First-principles data

Compound  Symmetry  Case  observed  Functional  Remark  Result
ordered HgSe0.75S0.25  P-43m  -  -  PET-OMAD-S (machine-learned potential)  -  volume 28 Å³/atom
SnNbS2  P63/mmc  -  -  r2SCAN meta-GGA  -  calculated band gap 0.0 eV
V2O3F  Amm2  -  -  r²SCAN+U  -  largest atomic moment 1.38 μB; magnetisation 0.56 T; size of the spin polarisation at Fermi level 100 %; lead of parallel spins over the best other order 22 meV per magnetic atom
ZrMnBe  Cmcm  double counting: fixed, kelvin: 600  -  PBEsol+DMFT at 600 K with a fixed double counting  -  magnetic ions' share of the states at the poorer edge of the gap by DMFT, taken as 0 if there is no gap or a wide band sets it 0.0 %
fcc Al  -  -  -  WC  doubtful  mean Fermi velocity 14.49 10⁵ m/s
GaCl3  C2/m  -  GaCl3 (triclinic, P-1): density = 2.47 g/cm³  r²SCAN+D4  -  density 2.51 g/cm³; energy above competing phases -154 meV/atom
L10 CuPd  P4/mmm  -  CuPd (Pm-3m): volume = 13.34 Å³/atom (diffraction)  DFT (PBEsol)  -  volume 13 Å³/atom
Ba2PbWO6  R-3  -  -  HSE06 hybrid DFT  -  calculated least direct gap 3.02 eV
CaAl2Si2-type BaCd2As2  -  -  -  DFT (PBE)  -  energy of formation -0.7 eV/atom
Li3Cu2Ag4Ga3  I4/mmm  -  -  r2SCAN meta-GGA  -  bulk modulus 83 GPa
BaRh4O8  I4/m  -  -  DFT (PBE)  -  energy of formation -1.1 eV/atom
ZrIrSb  Pnma  -  -  r²SCAN+rVV10  -  density 11.79 g/cm³; energy above competing phases 350 meV/atom; cohesive energy 6.20 eV/atom; states at Fermi level 0.12 per eV per atom
CdSO4  I-4  -  -  DFT (PBEsol)  -  shear modulus (Hill average) 3.64 GPa; Young's modulus (Hill average) 9.92 GPa; elastic constant C11 19.48 GPa; elastic constant C12 5.98 GPa; elastic constant C13 11.31 GPa
NaLiNb2O6  R3  -  -  DFT (PBE)  -  volume 12 Å³/atom
rock-salt BaS  Fm-3m  +1% biaxial strain in the (001) plane, other dimensions held  -  PW91  doubtful  mean electron mass 0.46 m_e
AlSbI  P-3m1  -  -  an independent-particle absorption spectrum (r²SCAN, shifted to HSE06's gap)  by direct transitions alone, 0.53 eV above the indirect gap  photon energy at which absorption reaches 1 per μm 2.04 eV
SrAgP  P63/mmc  -  -  DD-r²SCANH with spin-orbit coupling  -  excess of the least direct gap over the band gap by DD-r2SCANH 0.00 eV
NaNi3O6  C2/m  -  -  r²SCAN+rVV10  -  energy of formation -1.2 eV/atom
ordered WGe0.5Si1.5  P4mm  -  -  DFT (PBE)  -  calculated band gap 0.0 eV
MnFeF6  P4/mmm  -  -  r²SCAN+U  -  energy of formation -2.7 eV/atom
CsI3  Pnma  temperature: 300  -  r²SCAN+rVV10  -  lattice thermal conductivity in its best direction at 300 K by the Boltzmann equation in r2SCAN 0.26 W/(m K); lattice thermal conductivity in its worst direction at 300 K by the Boltzmann equation in r2SCAN 0.22 W/(m K); ratio of the best direction's lattice thermal conductivity to the worst's at 300 K by the Boltzmann equation in r2SCAN 1.18; mean lattice thermal conductivity with one isotope of each element at 300 K by the Boltzmann equation in r2SCAN 0.23 W/(m K); mean width of the phonons, as a share of their frequency, in r2SCAN with dispersion forces at 300 K 6.8 %; share of the lattice thermal conductivity that is tunnelling between modes in r2SCAN with dispersion forces at 300 K 35 %
NiBi2  C2/m  (001) surface, 16.4 Å film  -  DFT-LDA  doubtful: it includes the strain energy of another functional's geometry  surface energy 0.5 J/m2
NaLi7Se4  P-43m  -  -  r2SCAN meta-GGA  -  energy of formation -1.4 eV/atom
rutile MgF2  P42/mnm  at p = 6 GPa  -  DFT (PBEsol)  -  mean electron mass 0.53 m_e
(ClOF3)2(Cl2)  P-1  -  -  r²SCAN+rVV10  -  volume 17 Å³/atom
Ge  -  two-dimensional (2D) nanosheet  -  revPBE+D3(BJ)  -  work function 4.8 eV
TiO2(B)  C2/m  (001) face, 12.5 Å slab  TiO2 (rutile, P42/mnm): surface electron affinity = 4 eV (single crystal, vacuum-reduced n-type, derived using Au work function 4.9 eV, Au Schottky barrier height)  PBE+U  -  surface electron affinity 3.8 eV
Sc2Nb2AlGa3Sb4  Cm  -  -  DFT (PBEsol)  -  density of states within about 0.4 eV of the Fermi level 0.445 states/eV per atom; energy of mixing from ScNbGa2Sb2 and ScNbAl2Sb2 in the Amm2 structure 17.73 meV/atom
Zr5SiSb3  P63/mcm  -  -  PBEsol, at 300 K with vibrations  -  volume at 300 K with vibrations by PBEsol 20.52 Å³ per atom
YCd2SbO6  R3  -  -  HSE06 hybrid DFT  -  energy of formation -1.9 eV/atom
Rb3CuZrS4  P2/c  -  -  r2SCAN meta-GGA  -  volume 32 Å³/atom
B2 KCl  -  (110) face, 13.2 Å slab  KCl (Fm-3m): surface ionisation energy = 8.6 eV (slow-electron absorption)  r²SCAN+D4  -  surface ionization energy 5.8 eV